TaLaBa2O6 (C2/m, #12) / r2SCAN meta-GGA / V/N: 16.2 Å³ per atom
P4O7Se (P-1, #2) / r²SCAN+D4 / V/N: 15.8 Å³ per atom
Nb2Sr3Li6O11 (Pmma, #51) / r2SCAN meta-GGA / V/N: 11.6 Å³ per atom; vs measured: volume 11.65 Å³/atom (298 K, diffraction)
Cd3MgBa2Sb4 (C222, #21) / MACE-MPA-0 (machine-learned potential) / V/N: 32.1 Å³ per atom
TaVGe (I4/mmm, #139) / r2SCAN meta-GGA / V/N: 16.1 Å³ per atom
ZnRhDy (Pnma, #62) / r2SCAN meta-GGA / V/N: 18.4 Å³ per atom
rhombohedral CuLaO3 / r2SCAN meta-GGA / V/N: 11.5 Å³ per atom; vs measured: volume 11.54 Å³/atom (diffraction)
C12H4F4I2N2 (P-1) / r²SCAN+rVV10 / V/N: 13.7 Å³ per atom; vs measured: volume 14.49 Å³/atom (150 K, diffraction)
Sr2Zn3SnGe4 (P-4m2) / r2SCAN meta-GGA / V/N: 22.0 Å³ per atom
Rh7Ir5 (Cmmm) / r2SCAN meta-GGA / V/N: 13.9 Å³ per atom
vanadia (V2O5) (Cc, #9) / r²SCAN+rVV10 / V/N: 12.8 Å³ per atom; vs measured: V2O5 (Pmmn): volume 12.65 Å³/atom (diffraction)
NiFe (Fd-3m, #227) / DFT (PBEsol) / V/N: 10.8 Å³ per atom; vs measured: NiFe (P4/mmm): volume 11.49 Å³/atom (diffraction)